MoB2 (C32, P6/mmm, 3 atoms per cell) by measurement -> unit cell volume 25.05 Å³
Ba2YCu3O7 (Pmmm, Z = 1, diffraction) by measurement -> unit cell volume 173.3 Å³